Calculated properties

- BrLi4N in R-3m, no. 166: r²SCAN volume 14 Å³ per atom
- K2PtS2 (011) (Immm) with a Ti2AlC (0001) (P63/mmc) overlayer: r2SCAN+rVV10 shortest nearest-neighbor distance across the interface 2.33 angstrom, interface dipole potential step ΔV 3.23 eV
- PdPtTiZn in F-43m, no. 216: r²SCAN titanium 3d density of states at the Fermi energy per eV per titanium atom 1.22, palladium 4d density of states at the Fermi energy per eV per palladium atom 0.35, platinum 5d density of states at the Fermi energy per eV per platinum atom 0.41, zinc 3d density of states at the Fermi energy per eV per zinc atom 0.007
- C6N6S3 in P21, no. 4, at 2 GPa: MS0 electron effective mass m* 1.23 m_0
- GdRuPd in Imma: PBEsol heat of formation -0.5 eV atom⁻¹
- Pb3SnTe4 in Pm-3m, neutral Te vacancy, site 3d at 0.5 0 0, Te-rich: r2SCAN+rVV10 ΔM_tot 0.0 μB
- Ca2Rh5Si4 in Fmmm, no. 69: r²SCAN real part of the relative permittivity at 633 nm -1.8, imaginary part of the dielectric constant at a wavelength of 633 nm 12
- AlRu2Y2 in C2/c, no. 15: r²SCAN stiffness coefficient c11 167 GPa, stiffness coefficient c12 84.1 GPa, stiffness coefficient c13 99.6 GPa, stiffness coefficient c22 145 GPa, stiffness coefficient c23 76.5 GPa, stiffness coefficient c33 153 GPa
- Au2NiSn in P4/mmm, no. 123: PBEsol softest optical mode frequency at q = 0 (negative if unstable) 30.69 cm-1
- As4K2Mo3O20 in C2/c, no. 15: r²SCAN principal EFG component V_zz at the K site 2.01 ×10²¹ V/m², K quadrupolar asymmetry parameter η_Q 0.22, K NQCC (absolute value) 2.93 MHz, highest NQR transition frequency for K 1.48 MHz
- Cs2CdZnSb2 in Ibam: r2SCAN+rVV10 principal EFG component V_zz at the Cs site 0.41 ×10²¹ V/m², Cs quadrupolar asymmetry parameter η_Q 0.14, Cs NQCC (absolute value) 0.034 MHz, highest NQR transition frequency for Cs 0.007 MHz, principal EFG component V_zz at the Cd site -0.49 ×10²¹ V/m², Cd quadrupolar asymmetry parameter η_Q 0.53
- CrCuFeO4 in P4122, no. 91: r2SCAN+U d_NN(Fe–O) 1.86 angstrom, d_NN(Cr–O) 1.94 angstrom, d_NN(Cu–O) 1.98 angstrom
- C16H28N10O10Zn in P-1, no. 2: r2SCAN+rVV10 electron effective mass m* 18.00 m_0
- NaLi2Lu3Rh3Sb3 in Imm2: WC electron effective mass m* 0.62 m_0
- C12H9BrCl2N2O4 in P-1: r2SCAN+rVV10 conduction-band effective mass at 9° from [11−1] 11 m_0, conduction-band effective mass at 9° from [011] 17 m_0, electron effective mass m* along a direction tilted 19° from the reciprocal axis a* 25 m_0
- zircon-type BNbO4: r²SCAN volume 9 Å³ per atom; vs measured: volume 8.81 Å³/atom (diffraction)